Formula & Symmetry & Case & measured & Theory & Remark & Result \\
\hline
rhombohedral Zr$_{7}$Cr$_{6}$ & R$\bar{3}$m & - & - & MACE-MPA-0 (machine-learned potential) & - & volume 17.9 Å³ per atom \\
Si2BP & I-42d & electrons & - & HSE06+SOC & - & Seebeck coefficient at 600 K (doping 1e+18 per cm³) -552 μV/K; Seebeck coefficient at 600 K (doping 1e+19 per cm³) -356 μV/K; Seebeck coefficient at 600 K (doping 1e+20 per cm³) -175 μV/K; Seebeck coefficient at 600 K (doping 1e+21 per cm³) -52 μV/K \\
hexagonal chromium nitride & P6$_{3}$/mmc & - & CrN (Fm-3m): electronic permittivity = 15 (film, 300 K, far-infrared ellipsometry), refractive index = 1.6 (film, at 248 nm) & HSE06 & - & electronic permittivity 11.2; refractive index 3.35; birefringence 0.579; reflectance below the gap 0.292; electronic polarisability 3.26 Å³ per formula unit \\
Al2Ir & Pmmm & on the lattice of Al2Cu & - & LDA & - & calculated band gap 0.00 eV \\
orthorhombic Ca$_{2}$BiNbO$_{6}$ & Cmc2$_{1}$ & - & - & r2SCAN & - & quadrupole coupling size (Bi) 258 MHz; highest NQR line (Bi) 42.5 MHz; field gradient Vzz (Nb) -10.9 ×10²¹ V/m²; field gradient's asymmetry (Nb) 0.38; quadrupole coupling size (Nb) 84.5 MHz; highest NQR line (Nb) 13.9 MHz \\
monoclinic Ca$_{2}$YWO$_{6}$ & C2/m & - & - & r2SCAN+U & - & distance to the next valence band of its spin 2.31 eV \\
orthorhombic Ag$_{2}$Zr(SeO$_{3}$)$_{2}$F$_{2}$ & Cmce & S$_{\mathrm{F}}$, on the 8f position with (x, y, z) = (0, 0.09, 0.12) & - & r2SCAN with HSE06 band edges & further charges may be stable & zero phonon line (electron capture at charge 0) 2.18 eV; relaxation energy (electron capture at charge 0) 0.65 eV; mean phonon energy (electron capture at charge 0) 48 meV; lower bound on the Huang Rhys factor (electron capture at charge 0) 13.4; classical barrier to nonradiative capture (electron capture at charge 0) 0.91 eV; emission peak if radiative (electron capture at charge 0) 1.53 eV \\
orthorhombic MgSn$_{2}$O$_{5}$ & Cmcm & - & - & HISS & - & calculated smallest direct gap 4.757 eV \\
tetragonal YFeAl$_{5}$ & P4/mmm & - & - & r2SCAN & - & resistivity times mean free path along worst axis 31.5 ×10⁻¹⁶ Ω m² \\
rhombohedral ordered In$_{0.75}$Ga$_{0.25}$Se$_{0.5}$S$_{0.5}$ & R3m & - & - & r2SCAN+D3(BJ)-ATM & - & lowest optical phonon at the zone centre (negative if imaginary) 18.24 cm⁻¹ \\
kyawthuite (bismuth antimonate) & - & - & - & HSEsol & of the electrons alone, at long wavelengths & refractive index 2.17; birefringence 0.100 \\
BaCu3Ga2 & C2/m & - & - & r2SCAN & - & reflectance (450 nm) 50 %; reflectance (550 nm) 56 %; reflectance (633 nm) 61 %; reflectance (650 nm) 62 % \\
monoclinic Rb$_{3}$TlV$_{2}$Cl$_{9}$ & C2/m & - & - & r2SCAN+U+rVV10 shifted to the HSE06 gap & - & refractive index at long wavelengths 2.49; electronic permittivity 6.22; refractive index at 589 nm 1.85; birefringence at long wavelengths 1.658; birefringence at 589 nm 0.108; onset of direct absorption at 1 per μm 0.61 eV \\
orthorhombic La$_{3}$PuO$_{8}$ & Cmcm & - & - & r2SCAN & - & nearest neighbours (Pu–O) 1.96 Å; nearest neighbours (La–O) 2.35 Å \\
tetragonal YScMgCo & P4mm & - & - & r2SCAN & - & wavelength (dip in reflectance) 620 nm; reflectance (dip in reflectance) 49 % \\
amorphous Ge6Se94 & - & - & - & r2SCAN+rVV10 & a learned potential made the glass & harmonic heat capacity (500 K) 0.312 J/(g K); harmonic heat capacity (600 K) 0.313 J/(g K) \\
monoclinic YZn$_{11}$Ga & C2/m & - & - & r2SCAN & - & absorption of a small sphere in water (400 to 700 nm) 7.3 μm²/μm³; absorption of a small sphere in water (700 to 1350 nm) 3.2 μm²/μm³ \\
tetragonal Ag$_{6}$AlSb & P4/mmm & - & - & r2SCAN & - & reflectance (450 nm) 59 %; reflectance (550 nm) 64 %; reflectance (633 nm) 71 %; reflectance (650 nm) 73 % \\
zircon-type ZrSiO$_{4}$ & - & F$_{\mathrm{O}}$ & - & HSE06 & the host may rearrange around F_O(-1) & net spin moment (charge -1) 0 μB \\
orthorhombic Ba$_{2}$InGaO$_{5}$ & Imma & electron carriers & - & r2SCAN+SOC & - & Seebeck coefficient at 900 K (doping 1e+18 per cm³) -477 μV/K; Seebeck coefficient at 900 K (doping 1e+19 per cm³) -282 μV/K; Seebeck coefficient at 900 K (doping 1e+20 per cm³) -114 μV/K \\
melt-quenched amorphous Cu-Si-P (28 at.% Si and 14 at.% P, balance Cu) & - & - & - & r2SCAN & a learned potential made the glass; this method failed its lab check & total thermal conductivity (600 K) 7.24 W/(m K) \\
La2MgGeO6 & R-3 & interstitial H & - & r2SCAN with HSE06 band edges & - & transition level above valence band (+1/-1) 4.08 eV; transition level below conduction band (+1/-1) 1.92 eV \\
orthorhombic K$_{6}$H$_{4}$S & Cmcm & - & - & r2SCAN+rVV10 & - & electron density of states mass 1.6 m_e; effective density of conduction states at 300 K 5.1e+19 per cm³; distance to the next conduction band 0.00 eV; hole mass 2.2 m_e; hole density of states mass 7.1 m_e; effective density of valence states at 300 K 4.8e+20 per cm³ \\
triclinic MnGaIBr$_{4}$ & P$\bar{1}$ & - & - & r2SCAN+U+rVV10 & - & energy above hull 33 meV/atom; density 4.21 g/cm³; formation energy with spin-orbit coupling -0.953 eV/atom \\